Crystal  Symmetry  Case  expt.  Functional  Result
Rh2SrGe2  I4/mmm  element: Ge  -  PBEsol, harmonic  ω_upper/ω_lower for the first phonon band gap (PBEsol, 1 if none) 1.26; PBEsol zero-point energy 31.0 meV atom⁻¹; PBEsol vibrational entropy S_vib at 298 K 166.0 J/(mol K); PBEsol harmonic phonon heat capacity C_V at 298 K 117.5 J/(mol K); Ge-projected mean phonon frequency from PBEsol 188 cm⁻¹; Ge RMS thermal displacement per Cartesian direction at 298 K from PBEsol 0.075 angstrom
Cu2N2IBr  Pmn2_1  -  -  PBEsol, harmonic  ω_upper/ω_lower for the first phonon band gap (PBEsol, 1 if none) 1.14; PBEsol zero-point energy 49.6 meV atom⁻¹; PBEsol vibrational entropy S_vib at 298 K 222.6 J/(mol K)
LiMgPtSi  F-43m  element: Pt  -  PBEsol, harmonic  ω_upper/ω_lower for the first phonon band gap (PBEsol, 1 if none) 1.46; PBEsol zero-point energy 44.8 meV atom⁻¹; PBEsol vibrational entropy S_vib at 298 K 110.8 J/(mol K); Pt-projected mean phonon frequency from PBEsol 81 cm⁻¹; mean force constant of Pt (PBEsol) 101 N/m; Pt RMS thermal displacement per Cartesian direction at 0 K from PBEsol 0.0358 angstrom
La4Si3  I-43d  -  -  PBEsol, harmonic  ω_upper/ω_lower for the first phonon band gap (PBEsol, 1 if none) 1.24; PBEsol zero-point energy 25.7 meV atom⁻¹; PBEsol vibrational entropy S_vib at 298 K 273.0 J/(mol K)
ZrSrN2  R-3m  -  -  PBEsol, harmonic  ω_upper/ω_lower for the first phonon band gap (PBEsol, 1 if none) 1; PBEsol zero-point energy 54.2 meV atom⁻¹; PBEsol vibrational entropy S_vib at 298 K 90.4 J/(mol K)
ThS  Fm-3m  element: Th  standard entropy 69.82 J/(mol K) (298.15 K, isoperibol and adiabatic calorimetry)  PBEsol, harmonic  ω_upper/ω_lower for the first phonon band gap (PBEsol, 1 if none) 2.58; PBEsol zero-point energy 36.0 meV atom⁻¹; PBEsol vibrational entropy S_vib at 298 K 65.8 J/(mol K); Th-projected mean phonon frequency from PBEsol 97 cm⁻¹; mean force constant of Th (PBEsol) 163 N/m; Th RMS thermal displacement per Cartesian direction at 0 K from PBEsol 0.0296 angstrom
TiTc2Sb  Fm-3m  element: Sb  -  PBEsol, harmonic  ω_upper/ω_lower for the first phonon band gap (PBEsol, 1 if none) 1; PBEsol zero-point energy 35.5 meV atom⁻¹; PBEsol vibrational entropy S_vib at 298 K 116.0 J/(mol K); PBEsol harmonic phonon heat capacity C_V at 298 K 92.4 J/(mol K); Sb-projected mean phonon frequency from PBEsol 167 cm⁻¹; Sb RMS thermal displacement per Cartesian direction at 298 K from PBEsol 0.058 angstrom
AlMgSc2  Fm-3m  -  -  PBEsol, harmonic  ω_upper/ω_lower for the first phonon band gap (PBEsol, 1 if none) 1.05; PBEsol zero-point energy 38.0 meV atom⁻¹; PBEsol vibrational entropy S_vib at 298 K 113.2 J/(mol K); PBEsol harmonic phonon heat capacity C_V at 298 K 91.2 J/(mol K)
Re3SnAs6  I4/mmm  element: Sn  -  PBEsol, harmonic  ω_upper/ω_lower for the first phonon band gap (PBEsol, 1 if none) 1; PBEsol zero-point energy 34.6 meV atom⁻¹; PBEsol vibrational entropy S_vib at 298 K 300 J/(mol K); Sn-projected mean phonon frequency from PBEsol 155 cm⁻¹; mean force constant of Sn (PBEsol) 192 N/m; Sn RMS thermal displacement per Cartesian direction at 0 K from PBEsol 0.0325 angstrom
PtNaH3  Pm-3m  -  -  PBEsol, harmonic  ω_upper/ω_lower for the first phonon band gap (PBEsol, 1 if none) 2.68; PBEsol zero-point energy 114.0 meV atom⁻¹; PBEsol vibrational entropy S_vib at 298 K 81.0 J/(mol K); octahedral rotation mode frequency in PBEsol (negative values denote imaginary frequencies) 532 cm⁻¹
Co4Cu3CaO12  Im-3  element: Cu  -  PBEsol, harmonic  ω_upper/ω_lower for the first phonon band gap (PBEsol, 1 if none) 1.36; PBEsol zero-point energy 70.2 meV atom⁻¹; PBEsol vibrational entropy S_vib at 298 K 342 J/(mol K); Cu-projected mean phonon frequency from PBEsol 261 cm⁻¹; mean force constant of Cu (PBEsol) 331 N/m; Cu RMS thermal displacement per Cartesian direction at 0 K from PBEsol 0.0358 angstrom
AlLi2NaH6  R-3  -  -  PBEsol, harmonic  ω_upper/ω_lower for the first phonon band gap (PBEsol, 1 if none) 1.19; PBEsol zero-point energy 125.9 meV atom⁻¹; PBEsol vibrational entropy S_vib at 298 K 121 J/(mol K); PBEsol harmonic phonon heat capacity C_V at 298 K 130 J/(mol K)
Ga2BaTe4  I422  element: Ba  -  PBEsol, harmonic  ω_upper/ω_lower for the first phonon band gap (PBEsol, 1 if none) 1.25; PBEsol zero-point energy 20.1 meV atom⁻¹; PBEsol vibrational entropy S_vib at 298 K 321.3 J/(mol K); PBEsol harmonic phonon heat capacity C_V at 298 K 169.4 J/(mol K); Ba-projected mean phonon frequency from PBEsol 76 cm⁻¹
V2ThO7  P6_3/mmc  -  -  PBEsol, harmonic  ω_upper/ω_lower for the first phonon band gap (PBEsol, 1 if none) 1.06; PBEsol zero-point energy 67.0 meV atom⁻¹; PBEsol vibrational entropy S_vib at 298 K 248 J/(mol K); PBEsol harmonic phonon heat capacity C_V at 298 K 189 J/(mol K)
Li2GeN2  P-3m1  -  -  PBEsol, harmonic  ω_upper/ω_lower for the first phonon band gap (PBEsol, 1 if none) 1; PBEsol zero-point energy 80.6 meV atom⁻¹; PBEsol vibrational entropy S_vib at 298 K 68.5 J/(mol K)
TiBa3S5  I4/mcm  element: Ba  -  PBEsol, harmonic  ω_upper/ω_lower for the first phonon band gap (PBEsol, 1 if none) 1.79; PBEsol zero-point energy 31.2 meV atom⁻¹; PBEsol vibrational entropy S_vib at 298 K 334.8 J/(mol K); Ba-projected mean phonon frequency from PBEsol 81 cm⁻¹; mean force constant of Ba (PBEsol) 63 N/m; Ba RMS thermal displacement per Cartesian direction at 0 K from PBEsol 0.042 angstrom
CaGa  Cmcm  -  -  PBEsol, harmonic  ω_upper/ω_lower for the first phonon band gap (PBEsol, 1 if none) 1; PBEsol zero-point energy 24.8 meV atom⁻¹; PBEsol vibrational entropy S_vib at 298 K 77.6 J/(mol K)
delafossite CuRhO2  R-3m  element: Cu  -  PBEsol, harmonic  ω_upper/ω_lower for the first phonon band gap (PBEsol, 1 if none) 1.26; PBEsol zero-point energy 68.7 meV atom⁻¹; PBEsol vibrational entropy S_vib at 298 K 80.0 J/(mol K); Cu-projected mean phonon frequency from PBEsol 163 cm⁻¹; mean force constant of Cu (PBEsol) 171 N/m; Cu RMS thermal displacement per Cartesian direction at 0 K from PBEsol 0.0495 angstrom
double perovskite ScBa2SbO6  -  element: Sb  -  PBEsol, harmonic  ω_upper/ω_lower for the first phonon band gap (PBEsol, 1 if none) 1.13; PBEsol zero-point energy 56.2 meV atom⁻¹; PBEsol vibrational entropy S_vib at 298 K 230 J/(mol K); Sb-projected mean phonon frequency from PBEsol 241 cm⁻¹; mean force constant of Sb (PBEsol) 540 N/m; Sb RMS thermal displacement per Cartesian direction at 0 K from PBEsol 0.0273 angstrom
AlGaSc2  Cmcm  -  -  PBEsol, harmonic  ω_upper/ω_lower for the first phonon band gap (PBEsol, 1 if none) 1; PBEsol zero-point energy 34.3 meV atom⁻¹; PBEsol vibrational entropy S_vib at 298 K 122.4 J/(mol K)
TiSiSe  P4/nmm  -  -  PBEsol, harmonic  ω_upper/ω_lower for the first phonon band gap (PBEsol, 1 if none) 1; PBEsol zero-point energy 45.3 meV atom⁻¹; PBEsol vibrational entropy S_vib at 298 K 72.9 J/(mol K)
Lu2ZrO8Se  I-4  -  -  PBEsol, harmonic  ω_upper/ω_lower for the first phonon band gap (PBEsol, 1 if none) 1.1; PBEsol zero-point energy 67.2 meV atom⁻¹; PBEsol vibrational entropy S_vib at 298 K 239 J/(mol K)
NiLiO2  C2/m  -  -  PBEsol, harmonic  ω_upper/ω_lower for the first phonon band gap (PBEsol, 1 if none) 1; PBEsol zero-point energy 65.0 meV atom⁻¹; PBEsol vibrational entropy S_vib at 298 K 67.6 J/(mol K); PBEsol harmonic phonon heat capacity C_V at 298 K 78.0 J/(mol K)
Ir7Sc4Si6  Im-3m  -  -  PBEsol, harmonic  ω_upper/ω_lower for the first phonon band gap (PBEsol, 1 if none) 1.23; PBEsol zero-point energy 40.8 meV atom⁻¹; PBEsol vibrational entropy S_vib at 298 K 479 J/(mol K); PBEsol harmonic phonon heat capacity C_V at 298 K 381 J/(mol K)